Pt6NiTa (Fmmm) | r2SCAN | magnetic moment: 0.00 μB per atom
Cs2TiI5 (I4mm) | r2SCAN+U+rVV10 | magnetic moment: 0.00 μB per atom
In3Te4Br (Cm) | r2SCAN+rVV10 | magnetic moment: 0.00 μB per atom
BaCo3P4O14 (P2_1/c) | r2SCAN+U | magnetic moment: 0.00 μB per atom
RhRb4O5 (I4) | r2SCAN | magnetic moment: 0.00 μB per atom
MnZn3S4 (P-43m) | r2SCAN | magnetic moment: 0.00 μB per atom
ZnZr6Sb (Fm-3m) | r2SCAN+rVV10 | magnetic moment: 0.00 μB per atom
MnPaGe (C2/m) | r2SCAN | magnetic moment: 0.00 μB per atom
Ti3Co2Ir (P4/mmm) | r2SCAN | magnetic moment: 0.42 μB per atom
Th4SiAs3 (P2/c) | r2SCAN+rVV10 | magnetic moment: 0.00 μB per atom
Ta2CuLaO7Cl (P4/mmm) | r2SCAN | magnetic moment: 0.08 μB per atom
W2ScN5 (P-3) | r2SCAN | magnetic moment: 0.00 μB per atom
Hg3CoTi4 (P4/mmm) | HSE12 | magnetic moment: 0.67 μB per atom
CrCsF3 (I4/mcm) | r2SCAN+U | magnetic moment: 0.00 μB per atom
Al2RuTi (Fm-3m), in the TiAgAl2 lattice | WC | magnetic moment: 0.12 μB per atom
MoUMg2O6 (R3) | r2SCAN+U | magnetic moment: 0.40 μB per atom
AlCuCsF6 (C2), in the CsAgAlF6 lattice | PBEsol+D3 | magnetic moment: 0.11 μB per atom
inverse Heusler Fe2CoSi (F-43m) | HSE06+D3 | magnetic moment: 1.52 μB per atom; vs observed: saturation moment per atom = 1.22 μB (polycrystal, 5 K, SQUID magnetometry at 5 T)
Cr4Se3S3 (R3) | r2SCAN | magnetic moment: 0.00 μB per atom
CrSc3K3Te8 (R-3m) | r2SCAN+rVV10 | magnetic moment: 0.00 μB per atom
OsMg3O6 (R-3) | r2SCAN | magnetic moment: 0.20 μB per atom
Pu2SrCs2O7 (I4/mmm) | r2SCAN | magnetic moment: 0.00 μB per atom
PuHgLi2Cl8 (P2/m) | r2SCAN+U | magnetic moment: 0.33 μB per atom
FeW2B2 (P4/mbm) | r2SCAN | magnetic moment: 0.49 μB per atom